Comparing methods with experiment: Néel temperature

La3OsO7 (Cmcm): calculated: r2SCAN 46 K | measured: 45 K (by magnetisation, on a polycrystal)
CaTcO3 (Pnma): calculated: r2SCAN 558 K | measured: 800 K (roughly, by neutron diffraction)
alpha-FeSO4: calculated: r2SCAN+U fit to orders, Monte Carlo 19 K; r2SCAN+U 19 K | measured: 21 K (CrVO4 type); 23.5 K (α)
Sr2Fe2O5 (Ima2): calculated: r2SCAN 669 K; r2SCAN+U fit to orders, Monte Carlo 596 K | measured: 700 K (brownmillerite, approximate)
NiWO4 (P2/c): calculated: r2SCAN+U 31 K | measured: 67 K (wolframite); 62 K (by magnetic susceptibility, on a single crystal)
Mn(SCN)2 (C2/m): calculated: r2SCAN 100 K | measured: 28 K (from the magnetic susceptibility, on a powder)
Cs2MnCl4 (I4/mmm): calculated: r2SCAN+U+rVV10 fit to orders, Monte Carlo 41 K | measured: 52 K (tetragonal)
Ni(IO3)2·2H2O (Pbca): calculated: r2SCAN+rVV10 2.6 K | measured: 3.077 K (β, susceptibility at 60 kHz); 3.08 K (β, nuclear magnetic resonance)
LaVO3 (Pnma): calculated: r2SCAN linear response, Monte Carlo 176 K | measured: 142 K (perovskite, powder, weak spontaneous magnetization already appears below 148 K, ZFC magnetization peak); 140 K (perovskite); 145 K (orthorhombic perovskite)
CaMnO3 (Pnma): calculated: r2SCAN+U 48 K; r2SCAN+U fit to orders, Monte Carlo 48 K | measured: 117 K (G-type antiferromagnetic); 123 K (perovskite)
beta-CoSO4: calculated: r2SCAN+U 18 K | measured: 12 K (β)
MnSeO4 (Pnma): calculated: r2SCAN+U 36 K | measured: 30 K (β, ZnSO4 type)
rutile-type PdF2: calculated: r2SCAN 301 K | measured: 217 K (rutile)
NiSeO3 (Pnma): calculated: r2SCAN+U 59 K | measured: 98 K (from the magnetic susceptibility); 104 K (distorted perovskite, neutron powder diffraction)
double perovskite Ba2CoWO6: calculated: r2SCAN+U 21 K | measured: 17 K (B-site ordered perovskite); 14 K (from the magnetic susceptibility, on a single crystal)